DFT results

crystal; symmetry; case; theory; volume [Å³/atom]; experimental value
Li2IBr; P4/mmm; -; LDA; 21.8; -
BaPdS6 (barium palladium sulfide); P4_2/m, #84; -; r2SCAN+rVV10; 25.0; -
body-centered cubic V; -; ε_biax = +1.5% in the (110) plane; MACE-MPA-0 (machine-learned potential); 13.3; unstrained V (Im-3m): volume 13.82 Å³/atom (diffraction)
Co21Sn2B6 (cobalt tin boride); Fm-3m, #225; -; r2SCAN; 10.0; -
Nd4Ti7O20 (neodymium titanium oxide); P2/c, #13; -; r2SCAN; 13.0; -
anatase-type ZrO2; I41/amd; -; LDA; 13.9; ZrO2 (P21/c): volume 11.88 Å³/atom (diffraction)
BeZnS2 (beryllium zinc sulfide); R3m, #160; -; LDA; 16.2; -
KNaSO4; P3m1; -; r2SCAN; 13.8; volume 13.96 Å³/atom (diffraction)
ordered Mg0.5Zn0.5S; Pmc2_1, #26; -; r2SCAN; 21.1; -
c-BN; -; ε_biax = -1% in the (001) plane; PBEsol; 5.8; unstrained BN (F-43m): volume 5.91 Å³/atom (diffraction)
zinc-blende InP; F-43m, #216; +1.2% uniaxial strain parallel to [111]; Vashishta (force field); 25.4; unstrained InP (F-43m): volume 25.03 Å³/atom (diffraction)
MgCoNi5Ge (magnesium cobalt nickel germanide); Immm, #71; -; r2SCAN; 11.4; -
TlNi3O6; C2/m; -; r2SCAN+U; 11.8; -
Tl2Pb2Te3; R-3m; -; optB86b-vdW; 35.0; -
NaCrH4 (sodium chromium hydride); P2_1/c, #14; -; r2SCAN; 9.6; -
ThMnAl; P4/nmm; -; r2SCAN; 22.6; -
CoNiIn2 intermetallic; P4/mmm, #123; ε_biax = -0.8% in the (001) plane; PBEsol; 14.7; -
h-ScN; P6_3/mmc, #194; -; PBEsol; 13.2; ScN (Fm-3m): volume 11.46 Å³/atom (diffraction)
Y5RuGa intermetallic; C2, #5; -; r2SCAN; 27.4; -
KTlAl2O4 (potassium thallium aluminum oxide); R-3, #148; -; r2SCAN; 14.6; -
ordered Ga0.5Al0.5N; R3m, #160; ε_biax = -0.8% in the (0001) plane; r2SCAN; 10.8; -
Cs2Se (cesium selenide); Fm-3m, #225; -; rev-vdW-DF2; 48.8; -
ThMnH8 (thorium manganese hydride); Amm2, #38; -; r2SCAN; 7.2; -
LuPO4; Cmcm, #63; -; PBE; 13.4; LuPO4 (I41/amd): volume 11.40 Å³/atom (diffraction)
Fe2O3; C2/c; -; r2SCAN+U; 10.7; Fe2O3 (R-3c): volume 10.06 Å³/atom (diffraction)
V2MoO8 (vanadium molybdenum oxide); C2, #5; NM calculation; r2SCAN; 12.5; V2MoO8 (Cmm2): volume 13.18 Å³/atom (diffraction)
SiF4; I-43m, #217; -; rev-vdW-DF2; 16.1; volume 15.83 Å³/atom (diffraction)
CsRbPdBr5Cl; Imm2, #44; -; PBEsol; 31.1; -
Ta5As6; P63/mcm; -; PBEsol; 18.1; -
Ba2SrWO6 (barium strontium tungsten oxide); R-3, #148; -; r2SCAN+rVV10; 15.7; -
Li4La3Sn4 intermetallic; Immm, #71; -; r2SCAN; 25.2; -
SiP3; Im-3m, #229; -; PBEsol; 14.6; -